Computed values

Sr2Sn in Fm-3m was studied in r2SCAN meta-GGA, where its magnetic moment equals 0.0 μB per atom.
LiNbGa2 in P4/mmm was studied in DFT (PBEsol), where its magnetic moment equals 0.0 μB per atom.
Within r2SCAN+U+rVV10, LiWCl6 in P1 is found to have a magnetic moment of 0.1 μB per atom.
Rb2BaPuF8 in I-4m2 was studied in r2SCAN+U, where its magnetic moment equals 0.3 μB per atom.
hexagonal iron germanide (-3.6% uniaxial deformation along [1-100]) was studied in HSE06 hybrid DFT, where its magnetic moment equals 1.3 μB per atom. In the lab, unstrained FeGe (cubic B20, P213) shows a saturation moment per atom of 0.5 μB.
CaMnS2O8 in C2/m was studied in DFT (PBEsol), where its magnetic moment equals 0.4 μB per atom.
Mg2Nb11Ga39O4 in Cmmm was studied in r2SCAN meta-GGA, where its magnetic moment equals 0.0 μB per atom.
ScHfZnGa in P4mm was studied in r2SCAN meta-GGA, where its magnetic moment equals 0.0 μB per atom.
Within r2SCAN meta-GGA, KBa2VO5 in I4/mcm is found to have a magnetic moment of 0.0 μB per atom.
Within r2SCAN meta-GGA, HfMo3O6 in P63/mcm is found to have a magnetic moment of 0.0 μB per atom.
Y2Ge3 in Immm was studied in r2SCAN meta-GGA, where its magnetic moment equals 0.0 μB per atom.
Within r2SCAN+rVV10, Hg2BiI in I-42d is found to have a magnetic moment of 0.0 μB per atom.
Y4TiSb5 in P-3m1 was studied in r2SCAN+rVV10 (remark: the magnetic order is undecided), where its magnetic moment equals 0.1 μB per atom.
Ca2Cd2P2Se in R-3m was studied in r2SCAN meta-GGA, where its magnetic moment equals 0.0 μB per atom.
Ca2CrSbO6 in C2/m (↑↑↓) was studied in optB86b-vdW+U, where its magnetic moment equals 0.1 μB per atom. When Ca2CrSbO6 (P21/c) is measured, the saturation moment per atom is 0.235 μB (polycrystal, 2 K, magnetization).
A two-dimensional crystal of CoC4N2H8O4 in C2/m (layer count 1) was studied in HSE06+D3, where its magnetic moment equals 0.2 μB per atom.
CuZnGaSe3 in Cm was studied in HSE06 hybrid DFT, where its magnetic moment equals 0.0 μB per atom.
Within DFT-LDA, CdMnOS in Pmmn (AFM ↑↓↑↓) is found to have a magnetic moment of 0.0 μB per atom.
RuIrBe2GaGe in P4mm was studied in r2SCAN meta-GGA, where its magnetic moment equals 0.0 μB per atom.
BaPd4Sn2 in I4/mcm was studied in r2SCAN meta-GGA, where its magnetic moment equals 0.0 μB per atom.
Within r2SCAN meta-GGA, strontium aluminate (SrAl2O4) in P21/c is found to have a magnetic moment of 0.0 μB per atom.
Within r2SCAN meta-GGA, TlYTe4 in P4/nbm is found to have a magnetic moment of 0.0 μB per atom.
Mn2CrGeS6 in R3 (+4.5% uniaxial deformation along [0001]) was studied in HSE06 hybrid DFT, where its magnetic moment equals 1.0 μB per atom.
In2Ga2ZnCuO8 in Pm (+2% uniaxial deformation along [010]) was studied in DFT-LDA, where its magnetic moment equals 0.1 μB per atom.